Simulation summary

Formula & Symmetry & System & Functional & Remark & net magnetic moment μ [μB per atom] & experimental value \\
\hline
double perovskite Ba$_2$EuSbO$_6$ & - & - & RPBE & - & 0.60 & - \\
ordered Mg$_{0.5}$Zn$_{0.5}$S & Pca2$_1$, no. 29 & - & r²SCANh & - & 0.00 & - \\
Hf$_3$O$_4$ & C2/c, no. 15 & - & DFT-r2SCAN & - & 0.00 & - \\
Pd$_5$Mn$_2$Sb & I4/mmm, no. 139 & - & DFT-PBEsol & - & 0.00 & - \\
LuZrSb & I4/mmm, no. 139 & - & DFT-r2SCAN & - & 0.04 & - \\
LiMgPtGe & F-43m, no. 216 & - & DFT-PBEsol & - & 0.00 & - \\
SrAg2GeSe4 & I222 & - & r²SCAN+rVV10 & - & 0.00 & - \\
BaCoP & Cmce, no. 64 & - & DFT-r2SCAN & - & 0.00 & - \\
CuTe5 & Cmcm & - & r²SCAN+rVV10 & - & 0.00 & - \\
Zn$_3$BN$_3$ & P2$_1$/c, no. 14 & - & DFT-r2SCAN & - & 0.00 & - \\
Ca3TeO6 & R-3 & - & DFT-r2SCAN & - & 0.00 & - \\
CuGaRhO4 & Imma & - & DFT-r2SCAN & - & 0.14 & - \\
CrMnNi$_{14}$ & P4/mmm, no. 123 & - & DFT-r2SCAN & - & 1.01 & - \\
Li3Tl2NiO6 & C2/m & - & r²SCAN+U & - & 0.00 & - \\
Rb$_3$Cu$_2$CdCl$_9$ & P-3m1, no. 164 & - & r²SCAN+rVV10 & - & 0.00 & - \\
MgBeGe$_2$As$_4$ & I-4, no. 82 & - & r²SCAN+rVV10 & - & 0.00 & - \\
Ti$_3$Co$_4$Sn & P4/mmm, no. 123 & - & DFT-r2SCAN & - & 0.50 & - \\
Na$_3$Li$_3$Zn$_2$NiO$_6$ & P31m, no. 157 & - & DFT-HSE06 & - & 0.13 & - \\
Zn$_3$Ga$_2$Te$_4$ & Pmm2, no. 25 & - & r²SCAN+rVV10 & - & 0.00 & - \\
NaCa$_3$RhO$_6$ & R-3c, no. 167 & - & DFT-r2SCAN & - & 0.00 & - \\
Mn2CoAl & F-43m & -0.75% biaxial strain in the (110) plane & DFT-r2SCAN & - & 2.00 & unstrained Mn2CoAl (F-43m): saturation moment per atom 0.5 μB (polycrystal, 5 K, SQUID magnetometry) \\
NbGaSi & Fdd2, no. 43 & - & r²SCAN+D4 & - & 0.00 & - \\
Sr$_6$Ni & Pnma, no. 62 & - & DFT-r2SCAN & - & 0.07 & - \\
GdSbSiO$_6$ & P312, no. 149 & - & DFT-r2SCAN & the magnetic order is undecided & 0.78 & - \\